hybrid DFT (HSE06) predicts that Al<sub>2</sub>Mg<sub>3</sub>Sb<sub>4</sub> (#15) has a ΔH<sub>f</sub> of -0.33 eV per atom.
r²SCAN+DMFT at 600 K with J = 0.95 eV and a fixed double counting gives Er6MnBi2 (P-62m) (j: 0.95, double counting: fixed, bands: r2scan, kelvin: 600) (remark: 4f levels left out) a relative DMFT spectral weight of the magnetic ions at the poorer gap edge (taken as 0 for no gap or a gap set by a wide band) of 0.00 %.
DFT (r2SCAN) gives an O<sub>2</sub>PbY<sub>2</sub>(101) slab (#139) a workfunction of 3.34 eV.
r²SCAN+rVV10 predicts that Br<sub>8</sub>Cd<sub>3</sub>Ge (#166) has a distance between the nearest cadmium and bromine atoms of 2.78 Å and a distance between the nearest germanium and bromine atoms of 2.81 Å.
r²SCAN + SOC gives holes in the valence band of wolframite-type GaO<sub>4</sub>Ta a thermopower at 300 K for a doping level of 1e+18 cm⁻³ of 762 μV K⁻¹, a thermopower at 300 K for a doping level of 1e+19 cm⁻³ of 564 μV K⁻¹, a thermopower at 300 K for a doping level of 1e+20 cm⁻³ of 368 μV K⁻¹ and a thermopower at 300 K for a doping level of 1e+21 cm⁻³ of 186 μV K⁻¹.
r²SCAN+rVV10 gives cubic Mg<sub>2</sub>Sn (111)/tetragonal K<sub>2</sub>MgH<sub>4</sub> (001) an interfacial work of separation of 0.497 J/m^2, a closest atomic contact across the interface of 2.09 Å and a potential step due to the interface dipole of 2.25 eV.
r²SCAN shifted to the HSE06 gap predicts that FInO<sub>3</sub>Se (#2) has a static refractive index n(0) of 1.80, an optical permittivity ε<sub>opt</sub> of 3.22, a refractive index n (λ = 589 nm) of 1.83, a long-wavelength birefringence of 0.152, a birefringence Δn at 589 nm of 0.162 and a ν<sub>d</sub> of 38.
rev-vdW-DF2 predicts that B2 LuZn (Pm-3m) has an average volume per atom of 20.7 Å³ per atom. In the lab, it shows a volume of 21.27 Å³/atom (diffraction).
DFT (r2SCAN) gives Al<sub>2</sub>CaSe<sub>6</sub>Zn<sub>2</sub> (#1) a static dielectric constant ε<sub>0</sub> of 8.9.
DFT (r2SCAN) gives K3YPu2O9 (P-3m1) a net magnetization of 0.13 μ_B/atom.
DFT (r2SCAN) predicts that BP (#166) has a highest lattice vibrational frequency of 848 cm^-1, an average phonon frequency ⟨ω⟩ of 541 cm^-1, a Debye characteristic temperature from the first moment of the phonon spectrum of 1038 K, a largest frequency gap in the phonon band structure of 0 cm^-1, a ZPE of 100.6 meV per atom and a constant-volume specific heat capacity at 298 K of 0.703 J g⁻¹ K⁻¹. Experimentally, BP (sphalerite, F-43m) has a Debye temperature of 980 K (approximate, low-temperature form).
r²SCAN+rVV10 shifted to the HSE06 gap gives I<sub>4</sub>O<sub>12</sub>Pu (#86) a n<sub>o</sub>(589 nm) of 2.07 and a refractive index along the c axis at 589 nm of 2.16.
r²SCAN+U+rVV10 predicts that Cl<sub>5</sub>CuPt (#15) has a 400–700 nm absorption cross section per volume of a sphere in water in the small-particle limit of 15 μm²/μm³ and a 700–1350 nm absorption cross section per volume of a sphere in water in the small-particle limit of 4.8 μm²/μm³.
DFT (r2SCAN) gives AlSbV<sub>6</sub> (#38) an avg. Bader charge (V) of 0.23 e, an avg. Bader charge (Al) of -0.12 e and an avg. Bader charge (Sb) of -1.29 e.
r²SCAN+rVV10 gives Y2NBr2Cl (C2/m) (at 300 K) a κ<sub>L</sub>,a of 1.4 W/(m K), a κ<sub>L</sub> along b of 6.9 W/(m K) and a phonon thermal conductivity parallel to c of 2.2 W/(m K).
DFT (r2SCAN) gives GaPt<sub>5</sub>Zn<sub>2</sub> (#55) a calculated band gap with SOC of 0.00 eV.
MACE-MPA-0 (machine-learned potential) gives W4Se5Te3 (P3m1) (remark: doubtful: it includes the strain energy of another functional's geometry) a ΔH<sub>f</sub> of -0.36 eV per atom.
DFT (r2SCAN) predicts that MgNiRh (#74) has a N(E<sub>F</sub>) of 0.64 per eV per atom.
hybrid DFT (HSE06) gives Ta on Sn's site next to a vacancy of Sn in rutile SnO2 (P42/mnm) (remark: the host may rearrange around Ta_Sn–v_Sn(0); Ta_Sn–v_Sn can rearrange into a lower defect) a metastable E(0/−) - E<sub>VBM</sub> of 2.16 eV and a metastable E<sub>CBM</sub> - E(0/−) of 0.68 eV.
DFT (r2SCAN) predicts that Y3RhPt2In2Sn (Amm2) has a N(E<sub>F</sub>) of 0.66 per eV per atom.
DFT (r2SCAN) gives La2Cu3InGa4 (P-4m2) a distance between the nearest copper and gallium atoms of 2.41 Å, a distance between the nearest indium and gallium atoms of 2.67 Å and a distance between the nearest lanthanum and gallium atoms of 3.25 Å.
hybrid DFT (HSE06) predicts that AlN<sub>8</sub>Sc<sub>7</sub> (#123) has a calculated minimum direct band gap of 0.959 eV.
r²SCAN+rVV10 gives Pnnm RuSb2(101) on Pm-3m BaSnO3(100) an interfacial work of separation of 1.29 J/m^2, a closest atomic contact across the interface of 2.07 Å and a potential step due to the interface dipole of 0.735 eV.
r²SCAN+U gives beta-C<sub>2</sub>NiO<sub>4</sub> a highest magnetic moment on any atom of 1.70 μB, a J<sub>s</sub> of 0.00 T and a FM stabilisation energy against the most favourable competing order of -18 meV per magnetic atom.